Simulation summary

Valence-band holes in Ag₂TiTeO₆ in No. 146 was studied in r2SCAN + SOC (remark: The undoped crystal's own electrons and holes change the coefficient by 10 μV/K or more up to 10¹⁸ per cm³ at 900 K, and the second set's often at heavier doping and lower temperature too. Those values hang on the gap, and on giving electrons and holes the same relaxation time. r2SCAN usually makes a gap too narrow. HSE06 gives these bands a gap of 2.41 eV), where its Seebeck coefficient (1e+18 cm⁻³ doping, 300 K) equals 774 uV/K, its Seebeck coefficient (1e+19 cm⁻³ doping, 300 K) equals 575 uV/K, its Seebeck coefficient (1e+20 cm⁻³ doping, 300 K) equals 377 uV/K and its Seebeck coefficient (1e+21 cm⁻³ doping, 300 K) equals 183 uV/K.
Within DFT (r2SCAN), ScSeS in No. 12 (T = 600 K) is found to have a phonon thermal conductivity of 3.2 W/(m·K), a monoisotopic lattice thermal conductivity of 3.2 W/(m·K), a lattice thermal conductivity at a crystallite size of 100 nm of 2.6 W/(m·K), a thermal diffusivity of the lattice of 1.8 mm²/s, a constant-volume heat capacity of 1.79 MJ/(m³ K) and a mode-heat-capacity-weighted average anharmonic linewidth as a percentage of frequency of 3.6.
ZnVO₃ in No. 15 was studied in r2SCAN+U, where its mass per unit volume equals 5.06 g/cm³.
Within DFT (r2SCAN), BaCuScTe₃ in No. 63 is found to have an average static dielectric constant of 18.9, a mean polar phonon frequency of 22 meV and a mean phonon energy of 14 meV.
Hf₂TiAl in No. 123 was studied in DFT (r2SCAN), where its absorption cross section per unit volume of a small sphere in water from 400 to 700 nm equals 15 μm²/μm³ and its absorption cross section per unit volume of a small sphere in water from 700 to 1350 nm equals 4.1 μm²/μm³.
Within DFT (r2SCAN), Al at the Cd position (AlCd) (next to 2 S and 2 Se) in Cd₅ZnS₄Se₂ in No. 25 (1 out of 20) is found to have a computed maximum bandgap in the neighbourhood of the Fermi energy of 1.364 eV and a computed HOMO-LUMO gap of 0.000 eV.
Within r2SCAN+U, FeCr(PO₄)₂ in No. 146 is found to have a basal-plane hole effective mass of 38 mₑ.
Within r2SCAN+rVV10, YUS4 in C2/m is found to have an atomic volume of 26 Å³/atom.
Within r2SCAN+rVV10, La₃Ce₂ThP₆ in No. 12 is found to have a total magnetic moment per atom of 0.2 Bohr magnetons per atom.
Within PET-OMat-S (machine-learned potential), Gd₃CoSn in No. 221 is found to have a polycrystalline longitudinal sound velocity of 3.253 km/s, a shear sound speed (polycrystalline) of 1.597 km/s and a ΘD (elastic) of 177.2 K.
Y₃PTe₂ in No. 164 was studied in PBEsol+SOC, where its density of states within about 0.2 eV of the Fermi energy equals 0.471 states/eV per atom.
ZrV(BO3)2 in R-3 (temperature: 300) was studied in DFT (r2SCAN) (remark: without scattering by spins), where its highest principal lattice thermal conductivity (LTC) at 300 K from an r2SCAN phonon BTE calculation equals 12.15 W/(m·K), its average LTC at 300 K excluding isotope scattering, from r2SCAN Boltzmann transport calculations equals 11.59 W/(m·K), its r2SCAN-BTE κl ∥ a at 300 K equals 12.15 W/(m·K), its BTE-calculated b-direction phonon thermal conductivity κph at 300 K in r2SCAN equals 12.15 W/(m·K) and its lattice thermal conductivity along [001] at 300 K obtained by solving the BTE with r2SCAN force constants equals 9.71 W/(m·K).
The (102) face of Sn₄Se₃S in No. 6 (terminated by Se over Se and 2 Sn, from the bulk band edges) was studied in hybrid DFT (HSE06), where its conduction band minimum below the vacuum level equals 4.1 eV.
Y3RuO6 in R-3 was studied in DFT (r2SCAN), where its electric field gradient (EFG) Vzz at yttrium nuclei equals -3.56 ×10²¹ V/m² and its quadrupole asymmetry parameter for yttrium equals 0.85.
Within G₀W₀@r2SCAN, bismuth telluride chloride in No. 186 (after r2SCAN+rVV10 structural relaxation) is found to have a computed Eg (direct) of 2.17 eV. When BiTeCl (P63mc) is measured, the band gap is 0.77 eV (an absorption edge that doping may raise slightly, at 5 K, by infrared transmission, on thin flakes).
MgIn₃Sc₄Ni₂ in No. 38 was studied in DFT (r2SCAN), where its atomic volume equals 20 Å³/atom.
Hf3MnAl3Ge2 in P-62m was studied in DFT (r2SCAN), where its total magnetic moment per atom equals 0.0 Bohr magnetons per atom.
Within r2SCAN with HSE06 band edges, Y at the Ca position (YCa) in tuite (TCP) (3a position (0, 0, 0), optimal growth conditions for forming this defect) (remark: further charges may be stable) is found to have an energy of formation for net charge +1 with the electron chemical potential at the VBM of -3.69 eV.
Within DFT (r2SCAN), Be3Al2Si6O18 in P6/mcc (at 300 K) is found to have a frequency ω at which the normalized cumulative κL of 100 nm grains reaches 50% of 111 1/cm and a frequency ω at which the normalized cumulative κL of 100 nm grains reaches 90% of 304 1/cm.
ZrIrIn₅ in No. 123 was studied in DFT (r2SCAN), where its λ at the reflectance dip equals 480 nm and its reflectance at the dip minimum equals 47 %.
The (100) face of Pd₆ZnSi in No. 139 (t_film = 6.1 Å) was studied in DFT (r2SCAN), where its specific surface energy equals 1.4 J m-2.
BaPa4O10 in I4/mmm was studied in DFT (r2SCAN), where its Ba 5d contribution to N(EF) in states per eV per Ba atom equals 0.19, its Pa 6d contribution to N(EF) in states per eV per Pa atom equals 0.053, its Pa 5f contribution to N(EF) in states per eV per Pa atom equals 0.99 and its O 2p contribution to N(EF) in states per eV per O atom equals 0.013.
Within DFT (r2SCAN), PbTiWO₆ in No. 163 is found to have an E_hull of 32 meV/atom, a crystal binding energy relative to isolated atoms of 6.08 eV/atom, a mass per unit volume of 7.17 g/cm³ and a spin-orbit-corrected formation energy per atom of -2.420 eV/atom.
Cu₂Au₂Si in No. 42 was studied in hybrid DFT (HSE06), where its computed Eg (with SOC) equals 0.00 eV.